First-principles data

* Zr3Rh2PdZnIn2 (Amm2, #38): r2SCAN compression modulus 138 GPa
* InGa3N2As2 (P3m1, #156): PBEsol VRH shear modulus G 37.25 GPa, VRH Young's modulus 97.87 GPa, elastic tensor component C11 135.8 GPa, elastic tensor component C12 53.87 GPa, elastic tensor component C13 57.18 GPa, elastic tensor component C33 190.3 GPa
* BaPTe3 (P21/c): r²SCAN+rVV10 single-crystal elastic constant C11 36.2 GPa, single-crystal elastic constant C12 21.9 GPa, single-crystal elastic constant C13 23.3 GPa, single-crystal elastic constant C22 31.7 GPa, single-crystal elastic constant C23 21.4 GPa, single-crystal elastic constant C33 37.0 GPa
* Mg27Te23S4 (F-43m, #216): a hybrid's calculation of manganese's light (HSE06 ΔSCF on r²SCAN+U's structure, scaled to measurement) E_em(Mn²⁺) 2.4 eV
* YCo2Cu (R3m, #160): r2SCAN ΔH_f -0.1 eV/atom
* Y2ScGaN4 (Fmmm, #69): MACE-MPA-0 (machine-learned potential) S-wave velocity of the polycrystalline material 3.972 km s⁻¹, Θ_D (elastic) 563.5 K
* Sr2WN3 (P-1), at 300 K: r2SCAN phononic part of the thermal conductivity for heat flow along the crystallographic a axis 2.8 W/(m K), LTC along the b-axis 3.4 W/(m K), lattice thermal conductivity along [001] 3.5 W/(m K)
* GaS (R-3m, #166), V_Ga defect: HSE06 (remark: further charges may be stable) (0/−) acceptor level above the valence band 0.10 eV, (0/−) acceptor level below the conduction band 2.32 eV, (−/3−) transition level above the valence band 2.13 eV, (−/3−) transition level below the conduction band 0.28 eV
* WO(PO4) (C2/c, #15): r²SCAN+U (remark: has imaginary modes; without LO-TO splitting) maximum zone-center phonon frequency (no LO-TO splitting) 1133 1/cm
* CuCo11O16 (P2/m, #10): r²SCAN+U volume 10 Å³/atom
* HfPt6In (P4/mmm, #123): r2SCAN avg. Bader charge (Hf) 2.01 e, avg. Bader charge (Pt) -0.52 e, avg. Bader charge (In) 1.10 e
* LaScCo2GeSi (Imm2): r2SCAN volume 18 Å³/atom
* Mg3ZnSeTe3 (P3m1): HSE06 theoretical minimum vertical band gap 2.429 eV, 50th-percentile optical transition energy 5.913 eV
* Mg3RhIr2Ga3 (P-62m, #189): r2SCAN closest Ir–Ga contact distance 2.59 Å, closest Rh–Ga contact distance 2.60 Å, closest Mg–Ir contact distance 2.73 Å
* Sr2AgPtO6 (P21/c): HSE06 highest Ag on-site moment magnitude within atom-centered spheres 0.61 Bohr magnetons, highest Pt on-site moment magnitude within atom-centered spheres 0.52 Bohr magnetons, highest O on-site moment magnitude within atom-centered spheres 0.30 Bohr magnetons
* Cu2Hg0.75Mn0.25SnS4 (I-42m, #121), randomly substituted solid solution: r2SCAN mixing energy 1.2 meV per atom, enthalpic interaction parameter 0.049 eV per shared site, net spin moment m_s 0.00 μB per atom, theoretical density 5.30 g/cm3, departure of the cell volume from Vegard's law (positive if larger) 0.0 %